- IrPtAl3 [P3m1]: DFT (PBE) lattice constant a 4.204 Å, lattice constant c 5.243 Å, density 9.687 g/cm³, mean distance to the nearest neighbour 2.517 Å, shortest distance between two atoms 2.510 Å
- ordered In0.4Al0.6N [R-3m], (0001)-plane biaxial strain: +2.4%, cell clamped out of plane: DFT (PBE) theoretical band gap 1.65 eV
- rubidium calcium fluoride [P4/mmm]: HSE06 hybrid DFT formation energy -3.41 eV/atom
- chalcopyrite MgSiP2 [I-42d]: r2SCAN+rVV10 change of the mean refractive index with pressure -0.26 10⁻³ per GPa, largest stress-optic coefficient 29.9 per TPa, largest acousto-optic figure of merit for longitudinal sound 2.58 10⁻¹⁵ s³/kg, largest Brillouin figure n⁷p²/ρv 111.7 10⁻⁹ m² s/kg
- WMo2S2Se4 [Cm], sheet, 1 layer: PET-OMAD-S+D3(BJ) (machine-learned potential) cleavage energy 0.87 J/m2
- TiRuRhIn [F-43m]: r2SCAN meta-GGA logarithmic mean energy of the phonons that couple in r2SCAN 19.1 meV, product of λ and the phonons' mean square energy in r2SCAN 22 meV²
- Ni6Co3S8 [R-3m]: DFT (PBE) theoretical band gap 0.00 eV
- AgAl6 [R-3]: DFT-LDA theoretical band gap 0.00 eV
- mitrofanovite Pt3Te4 [R-3m]: rev-vdW-DF2 volume 23.9 Å³/atom [observed: volume = 23.21 Å³/atom (diffraction)]
- beta-brass (CuZn) [Pm-3m]: r2SCAN meta-GGA volume 12.4 Å³/atom [observed: volume = 12.77 Å³/atom (diffraction)]
- BaRhSb2 [Cmcm]: r2SCAN+rVV10 volume 27.0 Å³/atom
- TlCNO [Ima2]: r2SCAN+rVV10 magnetic moment 0.00 μB/atom
- CaPd2In [Fm-3m], wavelength: 633, thickness: 10: DFT (PBE) least plasma energy over polarisations 6.65 eV, reflectance at 633 nm 64 %, plasmonic quality −ε1/ε2 at 633 nm 1.01, lightness L* 77, redness a* 8, yellowness b* 9
- RbNa2CuO2 [Pnnm]: HSE06 hybrid DFT theoretical band gap 3.28 eV
- Cs2PbVI6 [P2_1/c]: DFT (PBE) density 4.83 g/cm³, cohesive energy 2.70 eV/atom
- Na2NiS2 [Cmc21]: HSE06 hybrid DFT theoretical least direct gap 2.92 eV
- Cs3Ti2Br9 [P6_3/mmc]: r2SCAN+U+rVV10 magnetic moment 0.00 μB/atom
- cubic titanium monocarbide, uniaxial strain ε = -1% along [111]: DFT (PBE) theoretical band gap 0.00 eV
- Na2TiSe2S [Pmmn]: HSE06 hybrid DFT theoretical least direct gap 2.18 eV
- YAlN2 [P3m1], biaxial ε_∥ = +2%, (0001) plane: rSCAN electron effective mass 0.25 m_e
- YZr2TaO8 [P2/c]: a calculation of effective masses (r2SCAN on HSE06's structure, without spin-orbit coupling) hole mass in the lightest direction 0.74 mₑ, hole mass in the heaviest direction 41.1 mₑ, holes' distance to the next band at their edge 0.19 eV, electrons' least distance to the next band, among the states near their edge 0.24 eV, holes' least distance to the next band, among the states near their edge 0.05 eV, distance from the electrons' edge to the other spin's 0.00 eV
- SiBPO6 [Fdd2]: DFT (PBE) formation energy -2.40 eV/atom
- PtRh2O4 [Pm]: r2SCAN meta-GGA density 9.96 g/cm³, energy above competing phases 92 meV/atom, cohesive energy 4.72 eV/atom, states at Fermi level 0.31 per eV per atom
- CsCuFe2S4 [C2]: r2SCAN meta-GGA density 3.45 g/cm³, cohesive energy 3.92 eV/atom